Simulation summary

With r²SCAN, we obtain for La₃InN₂ [#194] (remark: the magnetic order is undecided) a maximum local magnetic moment of 0.15 μ_B, a magnetisation μ_0M of 0.05 T and an unsigned degree of spin polarisation at E_F of 29 %. As measured, Cu2MnSn (Fm-3m) has an ordered moment of 4.1 μB (Heusler, for Mn) and a saturation moment per atom of 1.03 μB (L21, spontaneous magnetisation at 4.2 or 5 K). With r²SCAN, we obtain for Heusler Cu₂MnSn a maximum local magnetic moment of 3.98 μ_B, a magnetisation μ_0M of 0.81 T, an unsigned degree of spin polarisation at E_F of 21 % and a lowest energy among non-FM spin configurations, referenced to FM of 102 meV per magnetic atom. Calculations on KMn₄GaSe₂ [#123] with r²SCAN yield a maximum local magnetic moment of 4.02 μ_B, a magnetisation μ_0M of 0.00 T and a lowest energy among non-FM spin configurations, referenced to FM of -283 meV per magnetic atom. Calculations on Zn₃CoFe₈O₁₆ [#115] with HSE06 yield a maximum local magnetic moment of 4.05 μ_B, a magnetisation μ_0M of 0.00 T and a lowest energy among non-FM spin configurations, referenced to FM of -22 meV per magnetic atom. In experiments on GdNiO3 (Pnma), the saturation moment per atom is 1.5 μB (powder, in a saturating field, 2 K, magnetization to 14 T). Calculations on GdNiO₃ [#62] with r2SCAN+U (remark: the magnetic order is undecided) yield a maximum local magnetic moment of 6.86 μ_B, a magnetisation μ_0M of 1.72 T and a lowest energy among non-FM spin configurations, referenced to FM of 1 meV per magnetic atom. Calculations on Zr₂CrAg [#225] with r²SCAN yield a maximum local magnetic moment of 3.51 μ_B, a magnetisation μ_0M of 0.34 T, an unsigned degree of spin polarisation at E_F of 26 % and a lowest energy among non-FM spin configurations, referenced to FM of 156 meV per magnetic atom. With r2SCAN+U, we obtain for FeScRuO₅ [#14] a maximum local magnetic moment of 3.88 μ_B, a magnetisation μ_0M of 0.00 T and a lowest energy among non-FM spin configurations, referenced to FM of -101 meV per magnetic atom. With r²SCAN, we obtain for KMn₂As₂ [#139] a maximum local magnetic moment of 3.78 μ_B, a magnetisation μ_0M of 0.00 T, an unsigned degree of spin polarisation at E_F of 0.00 % and a lowest energy among non-FM spin configurations, referenced to FM of -240 meV per magnetic atom. With r²SCAN, we obtain for Mn7As8 [Fm-3m] a maximum local magnetic moment of 3.86 μ_B, a magnetisation μ_0M of 1.07 T, an unsigned degree of spin polarisation at E_F of 60 % and a lowest energy among non-FM spin configurations, referenced to FM of 39 meV per magnetic atom. With r²SCAN, we obtain for Na₄(O₂)₃ [#161] (remark: the magnetic order is undecided) a maximum local magnetic moment of 0.26 μ_B, a magnetisation μ_0M of 0.20 T and a lowest energy among non-FM spin configurations, referenced to FM of 3 meV per magnetic atom. Experiment gives MnTiO3 (R-3) an ordered moment of 4.6 μB (for Mn, neutron diffraction). With r²SCAN, we obtain for MnTiO3 [Pnma] a maximum local magnetic moment of 4.09 μ_B, a magnetisation μ_0M of 0.00 T and a lowest energy among non-FM spin configurations, referenced to FM of -33 meV per magnetic atom. Calculations on Sr₃MnFeO₆ [#63] with r2SCAN+U yield a maximum local magnetic moment of 3.74 μ_B, a magnetisation μ_0M of 0.00 T and a lowest energy among non-FM spin configurations, referenced to FM of -31 meV per magnetic atom. Calculations on MgNi₃Pd₄ [#123] with r²SCAN (remark: the magnetic order is undecided) yield a maximum local magnetic moment of 0.87 μ_B, a magnetisation μ_0M of 0.29 T, an unsigned degree of spin polarisation at E_F of 59 % and a lowest energy among non-FM spin configurations, referenced to FM of -0.1 meV per magnetic atom. With r²SCAN, we obtain for CaNb₃O₈ [#8] (remark: the magnetic order is undecided) a maximum local magnetic moment of 0.28 μ_B, a magnetisation μ_0M of 0.07 T and an unsigned degree of spin polarisation at E_F of 17 %. Calculations on Ti₂VO₆ [#14] with r2SCAN+U (remark: the magnetic order is undecided) yield a maximum local magnetic moment of 0.76 μ_B, a magnetisation μ_0M of 0.13 T and a lowest energy among non-FM spin configurations, referenced to FM of 0.0 meV per magnetic atom. Calculations on Cr2TiO5 [Cmcm] with r2SCAN+U yield a maximum local magnetic moment of 2.40 μ_B, a magnetisation μ_0M of 0.79 T and a lowest energy among non-FM spin configurations, referenced to FM of 4 meV per magnetic atom. With r²SCAN, we obtain for NbFeC₂ [#166] a maximum local magnetic moment of 1.19 μ_B, a magnetisation μ_0M of 0.00 T, an unsigned degree of spin polarisation at E_F of 0.00 % and a lowest energy among non-FM spin configurations, referenced to FM of -23 meV per magnetic atom. Calculations on MgNiFeSnSe4 [Pma2] with r2SCAN+rVV10 (remark: the magnetic order is undecided) yield a maximum local magnetic moment of 3.11 μ_B, a magnetisation μ_0M of 0.03 T, an unsigned degree of spin polarisation at E_F of 62 % and a lowest energy among non-FM spin configurations, referenced to FM of -44 meV per magnetic atom. Calculations on CrTi2O5 [Cmcm] with r2SCAN+U yield a maximum local magnetic moment of 2.93 μ_B, a magnetisation μ_0M of 0.00 T and a lowest energy among non-FM spin configurations, referenced to FM of -4 meV per magnetic atom. With r²SCAN, we obtain for PuIn3 [Pm-3m] a maximum local magnetic moment of 5.30 μ_B, a magnetisation μ_0M of 0.00 T, an unsigned degree of spin polarisation at E_F of 0.00 % and a lowest energy among non-FM spin configurations, referenced to FM of -97 meV per magnetic atom. Calculations on CaCdVO₃Te [#4] with r²SCAN (remark: the magnetic order is undecided) yield a maximum local magnetic moment of 0.83 μ_B, a magnetisation μ_0M of 0.09 T, an unsigned degree of spin polarisation at E_F of 79 % and a lowest energy among non-FM spin configurations, referenced to FM of 0.0 meV per magnetic atom. Calculations on Sr7ZnMn16F48 [P-31m] with HSE06 yield a maximum local magnetic moment of 4.28 μ_B, a magnetisation μ_0M of 0.00 T and a lowest energy among non-FM spin configurations, referenced to FM of -3 meV per magnetic atom. Calculations on Rb4Fe2O5 [C2/c] with r2SCAN+U yield a maximum local magnetic moment of 3.60 μ_B, a magnetisation μ_0M of 0.00 T and a lowest energy among non-FM spin configurations, referenced to FM of -149 meV per magnetic atom. With r2SCAN+U, we obtain for Ag₂NiPdO₄ [#10] a maximum local magnetic moment of 1.67 μ_B, a magnetisation μ_0M of 0.00 T, an unsigned degree of spin polarisation at E_F of 0.00 % and a lowest energy among non-FM spin configurations, referenced to FM of -6.6 meV per magnetic atom. Calculations on CaNiN₂ [#72] with r²SCAN (remark: the magnetic order is undecided) yield a maximum local magnetic moment of 0.06 μ_B, a magnetisation μ_0M of 0.00 T, an unsigned degree of spin polarisation at E_F of 33 % and a lowest energy among non-FM spin configurations, referenced to FM of 0.0 meV per magnetic atom. Calculations on CaFeTeO₆ [#5] with r2SCAN+U (remark: the magnetic order is undecided) yield a maximum local magnetic moment of 3.39 μ_B, a magnetisation μ_0M of 0.41 T and a lowest energy among non-FM spin configurations, referenced to FM of 0.0 meV per magnetic atom. With r²SCAN, we obtain for cubic perovskite BaPaO₃ a maximum local magnetic moment of 0.73 μ_B, a magnetisation μ_0M of 0.00 T and a lowest energy among non-FM spin configurations, referenced to FM of -4 meV per magnetic atom. With r2SCAN+U, we obtain for YCoMnF₇ [#14] a maximum local magnetic moment of 4.26 μ_B and a lowest energy among non-FM spin configurations, referenced to FM of -16 meV per magnetic atom. With r²SCAN, we obtain for Ca₅VP₄ [#12] a maximum local magnetic moment of 1.33 μ_B, a magnetisation μ_0M of 0.00 T and an unsigned degree of spin polarisation at E_F of 0.00 %. With r²SCAN, we obtain for Hf₃Co₄Si₄ [#71] a maximum local magnetic moment of 0.56 μ_B, a magnetisation μ_0M of 0.15 T, an unsigned degree of spin polarisation at E_F of 1 % and a lowest energy among non-FM spin configurations, referenced to FM of 6 meV per magnetic atom. Calculations on MnRh₂Ga₂Al₂ [#166] with r²SCAN yield a maximum local magnetic moment of 3.51 μ_B and a lowest energy among non-FM spin configurations, referenced to FM of -14 meV per magnetic atom. Calculations on Sc3VFe5 [R-3m] with r²SCAN yield a maximum local magnetic moment of 2.59 μ_B, a magnetisation μ_0M of 0.52 T and an unsigned degree of spin polarisation at E_F of 7 %.